Computed values

* cubic Al3InSb4 (P-43m, cubic): PET-OMAD-S (machine-learned potential) volume 30.3 Å³ per atom
* rhombohedral In2GaAlO6 (R3, rhombohedral), ε_biax = +1% in the (0001) plane: SevenNet-0 (machine-learned potential) energy relative to the unstrained cell 2.384 meV/atom, mean in-plane stress, positive in tension 3.368 GPa
* monoclinic TaNbTe4 (P2/m, monoclinic): r²SCAN+rVV10 (remark: the magnetic order is undecided) net moment 0.07 μB per atom
* MgGeO3 ilmenite: DFT (LDA) volume 9.5 Å³ per atom [observed: volume = 9.67 Å³/atom (diffraction)]
* tetragonal CsTaO2F2 (P4/mmm, tetragonal), temperature: 300: self-consistent phonons (a learned potential corrected by r²SCAN, on DFT's structure as the potential relaxed it when warm) lowest static frequency in the superlattice at 300 K by SCPH in a potential corrected to r2SCAN -22 cm⁻¹, static frequency of the softest mode that doubles the cell at 300 K by SCPH in a potential corrected to r2SCAN -22 cm⁻¹, static frequency of the lowest optical mode at Γ at 300 K by SCPH in a potential corrected to r2SCAN 55 cm⁻¹, static frequency of the lowest optical mode at Γ, if it's polar, at 300 K by SCPH in a potential corrected to r2SCAN 55 cm⁻¹, anharmonicity σ at 300 K by SCPH in a potential corrected to r2SCAN 0.36, volume at 300 K by SCPH in a potential corrected to r2SCAN 17.12 Å³ per atom
* zinc-blende NaCl: DFT-r2SCAN electronic permittivity 2.05 [observed: NaCl (NaCl structure, Fm-3m): electronic permittivity = 2.25 (square of refractive index)]
* OsO2 (P42/mnm), at 5 GPa: DFT-PBE volume 10.6 Å³ per atom [observed: OsO2 (P42/mnm) at ambient pressure: volume = 10.75 Å³/atom (diffraction)]
* orthorhombic Ca4IrN3 (Amm2, orthorhombic): r²SCAN+rVV10 density 4.19 g/cm³, energy above competing phases 62 meV/atom, cohesive energy 4.70 eV/atom, states at Fermi level 0.09 per eV per atom
* monoclinic LaTaO4 (C2/c, monoclinic): DFT-PBE volume 14.1 Å³ per atom [observed: LaTaO4 (Cmc21): volume = 13.70 Å³/atom (diffraction)]
* orthorhombic ScVTe10 (Amm2, orthorhombic), freestanding sheet, 2L: PBE+D3(BJ) largest spin moment on one atom 1.041 μB
* orthorhombic ZrTiO4 (P2_12_12, orthorhombic): DFT-r2SCAN static permittivity 73.2 [observed: ZrTiO4 (Pbcn): static permittivity = 39 (ceramic)]
* orthorhombic Li2NiInF7 (Imma, orthorhombic): DFT-r2SCAN largest spin moment on one atom 1.750 μB
* orthorhombic Ba2SmInTe5 (Cmc2_1, orthorhombic): DFT-HSE06 (remark: 4f levels left out) calculated least direct gap 1.35 eV
* β-ZrNCl, under 4.5 GPa pressure: optB88-vdW volume 16.2 Å³ per atom [observed: ZrNCl (R-3m) at ambient pressure: volume = 17.29 Å³/atom (diffraction)]
* α-Ga: PET-MAD-S 1.6 (machine-learned potential) lowest optical phonon at the zone centre (negative if imaginary) 75.57 cm⁻¹
* Sn2ClF3 (Cmcm): r²SCAN+rVV10 net moment 0.00 μB per atom